Simulation summary

Crystal	Space group	Case	Functional	Remark	Result	expt.
Ba3As4O	P21/c	-	r2SCAN+rVV10	-	density-of-states mass of conduction electrons 1.2 m₀; conduction band effective density of states Nc at 300 K 3.2e+19 cm^-3; spacing of the two lowest CBs 0.00 eV; hole effective mass 1.4 m₀; DOS effective mass m*_DOS (holes) 2.2 m₀; effective DOS Nv (T = 300 K) 7.9e+19 cm^-3	-
Ag3Zn4Ga	P4/mmm	-	r2SCAN	-	formation enthalpy 0.02 eV atom⁻¹	-
KPtS2O9	P-1	-	r2SCAN	-	Drude plasma energy ħΩ_p 1.65 eV; root mean square (RMS) electron velocity on the Fermi surface 2.00 ×10⁵ m/s; ρλ 134 ×10⁻¹⁶ Ω m²; lowest plasma frequency ωp 0.13 eV; maximum plasma frequency 2.84 eV; resistivity × MFP along the best axis 55.1 ×10⁻¹⁶ Ω m²	-
CaBiCr2O6	Pmn2_1	-	r2SCAN+U	-	elastic tensor component C44 80.7 GPa; elastic tensor component C55 93.9 GPa; elastic tensor component C66 111 GPa	-
wurtzite-stannite Cu2CdGeS4	Pmn21	-	strained cells' levels (r2SCAN, without spin-orbit coupling)	-	deformation potential Ξ of the conduction band 6.1 eV	-
PtGeSe4	C2/m	at 600 K	r2SCAN+rVV10	-	median phonon group velocity (heat-carrying modes, minimum-κ direction) 1.2 km s⁻¹; median lifetime of phonons carrying heat along the worst-conducting direction 46 ps	-
La21Mn8C12Bi7	Fm-3m	-	r2SCAN	-	imaginary part of the dielectric constant due to interband transitions at 0.5 eV 30; imaginary part of the dielectric constant due to interband transitions at 0.75 eV 23; imaginary part of the dielectric constant due to interband transitions at 1 eV 17; imaginary part of the dielectric constant due to interband transitions at 1.25 eV 18; imaginary part of the dielectric constant due to interband transitions at 1.5 eV 15; imaginary part of the dielectric constant due to interband transitions at 2 eV 11	-
OsGaOCl4	C2/m	-	rVV10	-	B0 40 GPa	-
Cs3LiSc2Cl9	P-3m1	-	HSE06	-	maximum absolute local magnetic moment on Sc (atomic-sphere integration) 0.33 Bohr magnetons	-
CoAm2(SO4)2(TeO3)2	P-1	-	r2SCAN+U shifted to the HSE06 gap	-	RI at 589 nm (37° from the c axis) 1.77; RI at 589 nm (56° from the c axis) 1.83; RI at 589 nm (vibration direction 23° from a) 1.85	-
La8P3NS3	R-3m	-	HSE06	-	theoretical E_gap 0.00 eV	-
Si0.4N0.4O0.2 glass	-	Te on the Si site (Te_Si), mean over sites	HSE06	this method failed its lab check in oxides; a learned potential made the glass	(0/-1) defect level above the top of the valence band 3.11 eV; (0/-1) defect level below the bottom of the conduction band 1.58 eV	-
Sb substituting for Si at the ZrSi(001)/Si(111) interface	-	0.49×10¹⁴ per cm²	r2SCAN	the contact is strongly strained; an idealized interface; this method failed its lab check	energy of segregation from the silicon interior to the interface -0.98 eV; impurity segregation energy (interface minus bulk ZrSi) -1.59 eV	-
Na2ZnAlF7 weberite	-	-	r2SCAN	-	elastic tensor component C44 45.2 GPa; elastic tensor component C55 29.2 GPa; elastic tensor component C66 42.0 GPa	-
Co2MnGe	Fm-3m	-	revTPSS	-	net spin moment 1.25 μ_B/atom	saturation moment per atom = 1.272 μB (polycrystal, saturation magnetisation from M-H loops at 5 K)
HfTeS4	P2/m	-	r2SCAN+rVV10	-	main component Vzz of the EFG tensor at Hf -3.54 ×10²¹ V/m²; Hf-site field-gradient asymmetry parameter 0.96; magnitude of e²qQ/h at the Hf site 288 MHz; highest nuclear quadrupole resonance frequency of hafnium 55.6 MHz; main component Vzz of the EFG tensor at Te 6.01 ×10²¹ V/m²; Te-site field-gradient asymmetry parameter 0.35	-